{"formula": "amorphous ZrO₂–HfO₂–La₂O₃–TiO₂ (40 mol% ZrO₂, 28.6 mol% HfO₂, 14.3 mol% La₂O₃, 17.1 mol% TiO₂)", "xc": "r2SCAN+rVV10", "remark": "a learned potential made the glass; this method failed its lab check; its conductivities tend to be low", "Allen–Feldman thermal conductivity κAF at T = 600 K [W/m-K]": 0.970}
{"formula": "CuF₃", "sg": "C2/m, No. 12", "case": "+1.5% shear strain between [010] and [001]", "xc": "HSE06+D3(BJ)", "maximum local spin moment [Bohr magnetons]": 1.185}
{"formula": "TaVSi", "sg": "Imma", "xc": "DFT (PBEsol)", "bulk modulus B0 [GPa]": 221}
{"formula": "μ-Nb₇Ni₆", "case": "(0001) facet", "xc": "r2SCAN meta-GGA", "remark": "on the Nb side of (0001), with the saddle 0.56 eV below the gas", "Ea(H₂O(g) dissociative adsorption, r2SCAN) [eV]": 0.00}
{"formula": "Rb3TaF8", "sg": "P63mc", "xc": "r2SCAN meta-GGA", "mean atoms-in-molecules (AIM) basin volume for Rb [Å³]": 25.1, "mean atoms-in-molecules (AIM) basin volume for Ta [Å³]": 8.6, "mean atoms-in-molecules (AIM) basin volume for F [Å³]": 15.4}
{"formula": "La3AsO3", "sg": "C2/m", "case": "at 600 K", "xc": "r2SCAN meta-GGA", "median phonon group velocity (heat-carrying modes, minimum-κ direction) [km s⁻¹]": 1.5, "τ_median of heat carriers along the axis of smallest κ [ps]": 4.4}
{"formula": "Rb₂TeCl₄F₂", "sg": "C2/m, No. 12", "xc": "r2SCAN+rVV10", "mh* along b [m_e]": 0.82, "mh* at 27° from [101̄] [m_e]": 36}
{"formula": "Na4BaPd3F12", "sg": "Im-3", "xc": "r2SCAN meta-GGA", "average Na Bader charge [e]": 0.90, "average Ba Bader charge [e]": 1.74, "average Pd Bader charge [e]": 1.13, "average F Bader charge [e]": -0.73}
{"formula": "SrGaZr2N4", "sg": "Cmcm", "xc": "r2SCAN meta-GGA", "mean atoms-in-molecules (AIM) basin volume for Sr [Å³]": 16.0, "mean atoms-in-molecules (AIM) basin volume for Ga [Å³]": 8.7, "mean atoms-in-molecules (AIM) basin volume for Zr [Å³]": 11.7, "mean atoms-in-molecules (AIM) basin volume for N [Å³]": 14.5}
{"formula": "Sc₅In₂Al", "sg": "I4/mmm, No. 139", "xc": "r2SCAN meta-GGA", "average volume per atom [Å^3/atom]": 22.2}
{"formula": "C₂₆H₃₀Cl₂F₂N₄O₂Pd", "sg": "P1̄, No. 2", "xc": "r2SCAN+rVV10", "NN N–Pd separation [Å]": 2.03, "NN Pd–Cl separation [Å]": 2.31}
{"formula": "InGaAs (62.5% In)/InP, strained to GaAs₀.₅₆₂₅Sb₀.₄₃₇₅ (110)", "xc": "HSE06 + spin-orbit coupling", "conduction band lineup (InP measured from In₀.₆₂₅Ga₀.₃₇₅As) [eV]": 0.342, "valence band lineup (In₀.₆₂₅Ga₀.₃₇₅As measured from InP) [eV]": 0.490, "calculated bandgap of In₀.₆₂₅Ga₀.₃₇₅As [eV]": 0.574, "calculated bandgap of InP [eV]": 1.407}
{"formula": "PaS₃", "sg": "P2₁/m, No. 11", "xc": "r2SCAN+rVV10 shifted to the HSE06 gap", "calculated offset of the absorption onset above the band gap [eV]": 0.07, "direct-transition absorption onset at α = 10 × 10⁴ cm⁻¹ [eV]": 2.08}
{"formula": "NiAs-type AlAs", "sg": "P6₃/mmc, No. 194", "xc": "HSE06 hybrid DFT", "remark": "without LO-TO splitting", "highest phonon wavenumber at q = 0 (without LO–TO splitting) [cm⁻¹]": 414, "observed": "AlAs (zinc blende, F-43m): highest zone-centre phonon = 363 cm⁻¹ (Raman)"}
{"formula": "InAsO₃", "sg": "R3m, No. 160", "xc": "MACE-MPA-0 (machine-learned potential)", "C44 [GPa]": 15.69, "isotropic Poisson ratio (VRH)": 0.359, "isotropic aggregate VP [km s⁻¹]": 4.741, "vt (polycrystal) [km s⁻¹]": 2.226, "ΘD (elastic) [K]": 295.4}
{"formula": "NiMnSe₄", "sg": "P2/m, No. 10", "xc": "r2SCAN+rVV10", "average Ni Bader charge [e]": 0.53, "average Mn Bader charge [e]": 1.13, "average Se Bader charge [e]": -0.41}